InMg7Sn2 (100) surface [#139], 4.8 Å slab; MS-B86bl; work function: 3.6 eV
fluorite-type LaH2 [Fm-3m]; r²SCAN; density of states N(E) averaged over approximately EF ± 0.4 eV: 0.299 states/eV per atom; direction-averaged ωp: 3.966 eV; orientationally averaged ρλ figure of merit: 17.40 10⁻¹⁶ Ω m² [measured: LaH2 (Fm-3m): plasma energy 3.88 eV (film, ellipsometry)]
AlAuTi [#107]; r²SCAN; heat of formation: -0.5 eV/atom
CuRhTe4 [#10]; HSE06; calculated VBM–CBM gap: 0.0 eV
rutile tin dioxide, C-on-Sn substitution, at the chemical potential limit most favorable to the defect; r²SCAN with HSE06 band edges (remark: further charges may be stable); E_form (EF at midgap): 4.41 eV
CeKSSe [#160]; r²SCAN+rVV10; conduction-band effective mass: 16.00 m₀
Ni15O16 [#166]; r²SCAN+U; electronic DOS at the Fermi energy: 0.17 per eV per atom
Al4CoPtRh2 [#166]; r²SCAN; min. optical phonon freq. at Γ (imag. as negative): 125.5 cm⁻¹
ordered Mg0.5Zn0.5Rh3 [#12]; r²SCAN; CIELAB lightness: 86; CIELAB red-green coordinate a*: 0.00; color parameter b*: 0.00; C* value in CIELAB color space: 1
Br6CsPu2 [#12]; r²SCAN+rVV10; calculated VBM–CBM gap: 0.2 eV
Mg2B2O5 [P-1], Ge on B's site, site 2i at 0.16 0.12 0.83; r²SCAN with HSE06 band edges (remark: further charges may be stable); zero-phonon line for hole capture in charge state 0: 3.72 eV; reorganization energy for hole capture by the q = 0 defect: 2.03 eV; ⟨ħω⟩ (h⁺ capture, initial q = 0): 57 meV; lower limit of the Huang-Rhys parameter for hole capture at q = 0: 35.6; Eem (radiative h⁺ capture, initial charge 0): 1.69 eV
CdCl3FRb2 [#71]; r²SCAN+D3(BJ)-ATM; direction-averaged hole mass mh (harmonic mean): 1.134 m₀
MnO4Sr2 [#139], -1.2% (100) biaxial strain; r²SCAN (remark: not the ground state); lattice constant c: 12.31 angstrom; calculated density: 5.542 g/cm3; mean nearest-neighbour distance: 2.059 angstrom; shortest Sr nearest-neighbour distance: 2.461 angstrom; first-shell Sr bond distance (max.): 2.680 angstrom; ε⊥ (normal to the (100) plane): 0.669 % [measured: unstrained MnO4Sr2 (K2MgF4 type, I4/mmm): a = 3.79, c = 12.43 Å]
Bi2GeS5 [#166]; r²SCAN+rVV10; mean atomic volume: 24 Å^3/atom
inverse spinel cobalt gallate [#74]; HSE06; heat of formation: -1.8 eV/atom
Rb2KTlCl6 [P21/c]; r²SCAN+rVV10; Rb 4p electron count per atom (filled states): 6.0; Rb 4p-band center vs. VBM (occupied states): -8.14 eV; K 3p electron count per atom (filled states): 6.0; K 3p-band center vs. VBM (occupied states): -10.91 eV; Tl 6s electron count per atom (filled states): 1.0; Tl 6s-band center vs. VBM (occupied states): -5.26 eV